DFT (r2SCAN) run on leningradite PbCu3V2O8Cl2 finished: vibrational entropy (50 K) = 42 J/(mol K), vibrational entropy (100 K) = 123 J/(mol K), vibrational entropy (200 K) = 274 J/(mol K), vibrational entropy (298 K) = 390 J/(mol K), vibrational entropy (600 K) = 632 J/(mol K), vibrational entropy (1000 K) = 827 J/(mol K)
DFT (r2SCAN) run on NaPr2(SO4)2F3 (C2/c) finished: vibrational entropy (50 K) = 22 J/(mol K), vibrational entropy (100 K) = 91 J/(mol K), vibrational entropy (200 K) = 222 J/(mol K), vibrational entropy (298 K) = 326 J/(mol K), vibrational entropy (600 K) = 552 J/(mol K), vibrational entropy (1000 K) = 741 J/(mol K)
DFT (r2SCAN) run on Ba2TaN3 (C2/c) finished: vibrational entropy (50 K) = 24.0 J/(mol K), vibrational entropy (100 K) = 64.8 J/(mol K), vibrational entropy (200 K) = 129.6 J/(mol K), vibrational entropy (298 K) = 175.8 J/(mol K), vibrational entropy (600 K) = 269.4 J/(mol K), vibrational entropy (1000 K) = 343.2 J/(mol K)
DFT (r2SCAN) run on YF3 (P-3c1) finished: vibrational entropy (50 K) = 5.2 J/(mol K), vibrational entropy (100 K) = 22.0 J/(mol K), vibrational entropy (200 K) = 60.4 J/(mol K), vibrational entropy (298 K) = 92.0 J/(mol K), vibrational entropy (600 K) = 156.0 J/(mol K), vibrational entropy (1000 K) = 205.6 J/(mol K); vs expt.: YF3 (Pnma): standard entropy = 88.72 J/(mol K) (298.15 K, calorimetric value)
r2SCAN+rVV10 run on Sb2OSe2 (C2/m) finished: vibrational entropy (50 K) = 32.0 J/(mol K), vibrational entropy (100 K) = 76.5 J/(mol K), vibrational entropy (200 K) = 142.0 J/(mol K), vibrational entropy (298 K) = 186.0 J/(mol K), vibrational entropy (600 K) = 268.5 J/(mol K), vibrational entropy (1000 K) = 331.5 J/(mol K)
DFT (r2SCAN) run on SrAu2P4 (Fddd) finished: vibrational entropy (50 K) = 44.1 J/(mol K), vibrational entropy (100 K) = 100.1 J/(mol K), vibrational entropy (200 K) = 183.4 J/(mol K), vibrational entropy (298 K) = 242.9 J/(mol K), vibrational entropy (600 K) = 357.7 J/(mol K), vibrational entropy (1000 K) = 445.2 J/(mol K)
r2SCAN+U run on MgMnSiO5 (P-1) finished: vibrational entropy (50 K) = 4.0 J/(mol K), vibrational entropy (100 K) = 20.0 J/(mol K), vibrational entropy (200 K) = 66.4 J/(mol K), vibrational entropy (298 K) = 112.0 J/(mol K), vibrational entropy (600 K) = 221.6 J/(mol K), vibrational entropy (1000 K) = 316.0 J/(mol K)
DFT (r2SCAN) run on HoCuIn (P-62m) finished: vibrational entropy (50 K) = 17.1 J/(mol K), vibrational entropy (100 K) = 50.1 J/(mol K), vibrational entropy (200 K) = 95.7 J/(mol K), vibrational entropy (298 K) = 124.2 J/(mol K), vibrational entropy (600 K) = 175.8 J/(mol K), vibrational entropy (1000 K) = 213.9 J/(mol K)
DFT (r2SCAN) run on CaB2O4 (Pbcn) finished: vibrational entropy (50 K) = 5.6 J/(mol K), vibrational entropy (100 K) = 25.2 J/(mol K), vibrational entropy (200 K) = 67.9 J/(mol K), vibrational entropy (298 K) = 105.0 J/(mol K), vibrational entropy (600 K) = 191.1 J/(mol K), vibrational entropy (1000 K) = 268.8 J/(mol K); vs expt.: standard entropy = 104.85 J/(mol K) (single crystal, 298 K)
DFT (r2SCAN) run on MgPt3O6 (Cmmm) finished: vibrational entropy (50 K) = 10 J/(mol K), vibrational entropy (100 K) = 40 J/(mol K), vibrational entropy (200 K) = 109 J/(mol K), vibrational entropy (298 K) = 172 J/(mol K), vibrational entropy (600 K) = 317 J/(mol K), vibrational entropy (1000 K) = 437 J/(mol K)
r2SCAN+U run on CoIn2SnO6 (R3) finished: vibrational entropy (50 K) = 11 J/(mol K), vibrational entropy (100 K) = 47 J/(mol K), vibrational entropy (200 K) = 128 J/(mol K), vibrational entropy (298 K) = 199 J/(mol K), vibrational entropy (600 K) = 351 J/(mol K), vibrational entropy (1000 K) = 473 J/(mol K)
r2SCAN+rVV10 run on Sr3EuCl8 (I4/mmm) finished: vibrational entropy (50 K) = 55 J/(mol K), vibrational entropy (100 K) = 169 J/(mol K), vibrational entropy (200 K) = 342 J/(mol K), vibrational entropy (298 K) = 454 J/(mol K), vibrational entropy (600 K) = 659 J/(mol K), vibrational entropy (1000 K) = 811 J/(mol K)
r2SCAN+U run on Ca2Co3O8 (P-1) finished: vibrational entropy (50 K) = 6 J/(mol K), vibrational entropy (100 K) = 34 J/(mol K), vibrational entropy (200 K) = 114 J/(mol K), vibrational entropy (298 K) = 195 J/(mol K), vibrational entropy (600 K) = 382 J/(mol K), vibrational entropy (1000 K) = 540 J/(mol K)
DFT (r2SCAN) run on SrMg3(P2O7)2 (P2_1/c) finished: vibrational entropy (50 K) = 15 J/(mol K), vibrational entropy (100 K) = 70 J/(mol K), vibrational entropy (200 K) = 207 J/(mol K), vibrational entropy (298 K) = 330 J/(mol K), vibrational entropy (600 K) = 623 J/(mol K), vibrational entropy (1000 K) = 876 J/(mol K)
DFT (r2SCAN) run on LaYRu4P4 (P4/mmm) finished: vibrational entropy (50 K) = 22 J/(mol K), vibrational entropy (100 K) = 80 J/(mol K), vibrational entropy (200 K) = 191 J/(mol K), vibrational entropy (298 K) = 275 J/(mol K), vibrational entropy (600 K) = 438 J/(mol K), vibrational entropy (1000 K) = 563 J/(mol K)
r2SCAN+U run on CaCoP2O7 (P-1) finished: vibrational entropy (50 K) = 11 J/(mol K), vibrational entropy (100 K) = 44 J/(mol K), vibrational entropy (200 K) = 119 J/(mol K), vibrational entropy (298 K) = 184 J/(mol K), vibrational entropy (600 K) = 331 J/(mol K), vibrational entropy (1000 K) = 459 J/(mol K)
DFT (r2SCAN) run on Nb2C (P-3m1) finished: vibrational entropy (50 K) = 2.4 J/(mol K), vibrational entropy (100 K) = 13.5 J/(mol K), vibrational entropy (200 K) = 39.6 J/(mol K), vibrational entropy (298 K) = 61.2 J/(mol K), vibrational entropy (600 K) = 106.8 J/(mol K), vibrational entropy (1000 K) = 143.4 J/(mol K); vs expt.: Nb2C (Co2N type): standard entropy = 15.3 cal/(mol K) (298 K)
r2SCAN+rVV10 run on H2S (Pbcm) finished: vibrational entropy (50 K) = 9.0 J/(mol K), vibrational entropy (100 K) = 23.4 J/(mol K), vibrational entropy (200 K) = 46.2 J/(mol K), vibrational entropy (298 K) = 63.0 J/(mol K), vibrational entropy (600 K) = 97.5 J/(mol K), vibrational entropy (1000 K) = 127.2 J/(mol K)
DFT (r2SCAN) run on Cs2PtTeO6 (P-3m1) finished: vibrational entropy (50 K) = 56 J/(mol K), vibrational entropy (100 K) = 112 J/(mol K), vibrational entropy (200 K) = 201 J/(mol K), vibrational entropy (298 K) = 271 J/(mol K), vibrational entropy (600 K) = 423 J/(mol K), vibrational entropy (1000 K) = 545 J/(mol K)
DFT (r2SCAN) run on Ba3ZnNb2O9 (P-3m1) finished: vibrational entropy (50 K) = 27 J/(mol K), vibrational entropy (100 K) = 102 J/(mol K), vibrational entropy (200 K) = 246 J/(mol K), vibrational entropy (298 K) = 360 J/(mol K), vibrational entropy (600 K) = 594 J/(mol K), vibrational entropy (1000 K) = 778 J/(mol K)
DFT (r2SCAN) run on Bi2(SeO4)(TeO3)2 (C2/c) finished: vibrational entropy (50 K) = 56 J/(mol K), vibrational entropy (100 K) = 140 J/(mol K), vibrational entropy (200 K) = 279 J/(mol K), vibrational entropy (298 K) = 387 J/(mol K), vibrational entropy (600 K) = 612 J/(mol K), vibrational entropy (1000 K) = 795 J/(mol K)
DFT (r2SCAN) run on SrCa2S3 (P-3m1) finished: vibrational entropy (50 K) = 11.4 J/(mol K), vibrational entropy (100 K) = 50.4 J/(mol K), vibrational entropy (200 K) = 126.0 J/(mol K), vibrational entropy (298 K) = 180.0 J/(mol K), vibrational entropy (600 K) = 280.2 J/(mol K), vibrational entropy (1000 K) = 355.8 J/(mol K)
DFT (r2SCAN) run on Ni7PtSi8 (P-1) finished: vibrational entropy (50 K) = 18 J/(mol K), vibrational entropy (100 K) = 88 J/(mol K), vibrational entropy (200 K) = 251 J/(mol K), vibrational entropy (298 K) = 381 J/(mol K), vibrational entropy (600 K) = 640 J/(mol K), vibrational entropy (1000 K) = 840 J/(mol K)
r2SCAN+U+rVV10 run on Cs3MnCl5 (I4/mcm) finished: vibrational entropy (50 K) = 92.7 J/(mol K), vibrational entropy (100 K) = 200.7 J/(mol K), vibrational entropy (200 K) = 335.7 J/(mol K), vibrational entropy (298 K) = 421.2 J/(mol K), vibrational entropy (600 K) = 575.1 J/(mol K), vibrational entropy (1000 K) = 689.4 J/(mol K)